First-principles data

Cl6 Fr2 Nb1 in Fm3̄m by r2SCAN+rVV10 → local magnetic moment on Nb 0.64 μB
Ga1 Rh6 Zn5 in Cmmm by r2SCAN → unscreened Drude plasma energy 6.69 eV, smallest principal Drude plasma energy ħω_p 6.59 eV, lowest bulk plasmon energy 15.94 eV, solar absorptance of an opaque sample 37 %, visible transmittance T_vis at a film thickness of 10 nm 30 %, spectral width of the hyperbolic regime 0.00 eV
La4AlSbN in Cmcm by r2SCAN+rVV10 → aluminum electric field gradient (V_zz) -0.17 ×10²¹ V/m², η_Q(Al) 0.24, size of the Al NMR quadrupolar coupling C_Q 0.598 MHz, highest-frequency Al NQR line 0.178 MHz, antimony electric field gradient (V_zz) -8.04 ×10²¹ V/m², η_Q(Sb) 0.37
α-AlF₃ in R3̄c, native Al interstitial by r2SCAN with HSE06 band edges (remark: further charges may be stable) → charge-state transition level (3+/2+) referenced to the VBM 6.22 eV, charge-state transition level (3+/2+) under the CBM 4.29 eV, charge-state transition level (2+/+) referenced to the VBM 6.33 eV, charge-state transition level (2+/+) under the CBM 4.19 eV, charge-state transition level (+/-) referenced to the VBM 9.44 eV, charge-state transition level (+/-) under the CBM 1.08 eV
In2 Ir1 O6 in Pnnm by r2SCAN → Ir–O nearest-neighbor distance 1.88 Å, In–O nearest-neighbor distance 2.10 Å
Ag1 B1 O4 Zn2 in I4̄2m by r2SCAN → most intense Raman peak 814 1/cm, percentage share of the strongest Raman line in the spectrum's area 21, Raman efficiency of the strongest peak 24 ×10⁻⁹ per cm per sr, differential Raman cross section per unit volume summed over all lines 120 ×10⁻⁹ per cm per sr, Tr(ε_∞)/3 4.31
Mg1 Ni6 Y12 in Im3̄ by r2SCAN → D(E_F) 1.20 per eV per atom
Cd(C4H4N2)(SCN)2 in C2/m by G0W0@r2SCAN → computed G₀W₀ quasiparticle band gap 4.66 eV
Cs2 I6 K1 Lu1 in Fm3̄m by r2SCAN+rVV10 shifted to the HSE06 gap → threshold energy for direct absorption of 10 per micrometer 4.91 eV, α at 589 nm (direct transitions only) 0.00 per μm, η_max of an ideal 0.5 μm thick solar cell (direct transitions only) 0.0 %
Ba2 O3 Pb1 in P1̄ by r2SCAN shifted to the HSE06 gap → threshold energy for direct absorption of 1 per micrometer 3.92 eV, computed offset of the absorption onset above the band gap 0.28 eV, threshold energy for direct absorption of 10 per micrometer 4.22 eV, α at 589 nm (direct transitions only) 0.00 per μm, η_max of an ideal 0.5 μm thick solar cell (direct transitions only) 0.1 %
defect chalcopyrite HgGa₂Se₄ by r2SCAN+rVV10 → shear modulus 21 GPa, Young modulus 55 GPa
CsSrCuBr4 in P21/m by r2SCAN+rVV10 → formation energy per atom -1.74 eV per atom
Hg2(AsO4)F in C2/c, La on Hg's site, site 8f at 0.05 0.25 0.49 by r2SCAN with HSE06 band edges (remark: further charges may be stable) → charge-state transition level (+/0) referenced to the VBM 2.18 eV, charge-state transition level (+/0) under the CBM 0.03 eV
CdS6I2 in C2/m by r2SCAN+rVV10 → formation energy per atom -0.20 eV per atom
Cd1 Na6 O4 in P4₂/nmc by r2SCAN → vib. free energy (50 K) 46 meV/atom, vib. free energy (100 K) 44 meV/atom, vib. free energy (200 K) 32 meV/atom, vib. free energy (298 K) 10 meV/atom, vib. free energy (600 K) -96 meV/atom, vib. free energy (1000 K) -294 meV/atom
Ir1 O9 P3 in P1̄ by r2SCAN → strongest infrared line wavenumber 1171 1/cm, IR intensity of the most intense mode 2187 km/mol, total infrared intensity 10827 km/mol, maximum polar LO phonon wavenumber 1274 1/cm
O6 Sn1 Sr2 Ti1 in C2/m by HSE06 → computed lowest direct band-gap energy E_dir 4.767 eV
NaRhO₂(0001) (R3̄m)/InPS₄(100) (I4̄) interface by r2SCAN+rVV10 → work of separation W_sep 0.68 J m⁻², closest atomic contact across the interface 2.86 Å, interfacial dipole -3.10 eV
Cl5 Cs1 Sn2 in I4/mcm by r2SCAN+rVV10 → electron effective mass 0.57 m_0
F1 Hg1 Rb1 in P4/nmm by r2SCAN+rVV10 → electron effective mass 0.21 m_0
Al5 N1 P4 in Imm2 by r2SCAN → min. optical phonon freq. at Γ (imag. as negative) 116.9 1/cm, direction-averaged lattice contribution to the thermal conductivity at 300 K 26.68 W/m-K, average lattice thermal conductivity of the isotopically pure crystal at 300 K 26.68 W/m-K
Hg3 Mg1 Te5 Zn1 in R3m, uniaxial strain ∥ [112̄0]: -2.4% by MACE-MPA-0 (machine-learned potential) → average volume per atom 34.8 Å^3/atom
As4 Ba3 P2 Sr3 in P6̄2m by r2SCAN+rVV10 (remark: without LO-TO splitting) → highest optical phonon frequency at Γ 362 1/cm
C4H8Br2O2Zn in P21/c by r2SCAN+rVV10 → E(VB) − E(VB−1) 0.00 eV
a-ZrO₂ with a crystalline Mo₃W overlayer, with 2 O/nm² at the interface by r2SCAN with HSE06 band edges (remark: a learned potential made the glass; doubtful) → φ_Bp 3.969 eV
Cu1 In1 Se3 Zr1 in P2₁/m by r2SCAN → E_above_hull 66 meV/atom, E_coh 4.21 eV per atom, mass density 5.72 g/cc
Al1 Cu1 Hg2 Se4 in I4̄, Hg-on-Cu antisite defect, Δμ at the growth limit of lowest defect ΔH_f by r2SCAN+rVV10 with HSE06 band edges → ΔE_f(q = +1) with the Fermi energy at the VBM -0.40 eV, ΔE_f(q = 0) with the Fermi energy at the VBM 0.47 eV
amorphous As50Se37Te13 by r2SCAN with HSE06's shift (remark: a learned potential made the glass; this method failed a lab check: Tauc gap, between like materials) → computed optical band gap E_g from the Tauc plot 1.099 eV
β-Co₂SiO₄ by r2SCAN+U → Pugh's ductility index (B/G) 2.29, longitudinal speed of sound 7.75 km/s, transverse speed of sound 4.07 km/s, Debye-averaged speed of sound 4.55 km/s, Debye characteristic temperature 631 K, minimum lattice contribution to the thermal conductivity 1.9 W/m-K; vs measured: Co2SiO4 (Pnma): transverse speed of sound 3.621 km/s (300 K, isotropic average from elastic moduli), mean speed of sound 4.039 km/s (measured elastic constants), Debye temperature 551 K (300 K, from elastic constants); Co2SiO4 (olivine, Pnma): longitudinal speed of sound 7.004 km/s (single crystal, 298 K, Hill average of single-crystal constants, resonance)
Hf1 Rh2 Sn2 in Pmmn by r2SCAN → reflectance at a wavelength of 450 nm 45 %, reflectance at a wavelength of 550 nm 43 %, reflectance at a wavelength of 633 nm 46 %, reflectance at a wavelength of 650 nm 47 %
Al1 N1 in Fm3̄m, native Al interstitial, Δμ at the growth limit of lowest defect ΔH_f by r2SCAN with HSE06 band edges (remark: further charges may be stable) → ΔE_f(q = +3) with the Fermi energy at the VBM 2.90 eV, ΔE_f(q = +2) with the Fermi energy at the VBM 5.98 eV, ΔE_f(q = +1) with the Fermi energy at the VBM 10.06 eV, ΔE_f(q = 0) with the Fermi energy at the VBM 15.26 eV, ΔE_f(q = -1) with the Fermi energy at the VBM 20.34 eV, ΔE_f(q = -2) with the Fermi energy at the VBM 26.29 eV
La4 Na1 Se5 in I4/m by r2SCAN+rVV10 → resistivity–mean free path product along the worst axis 29.2 ×10⁻¹⁶ Ω m²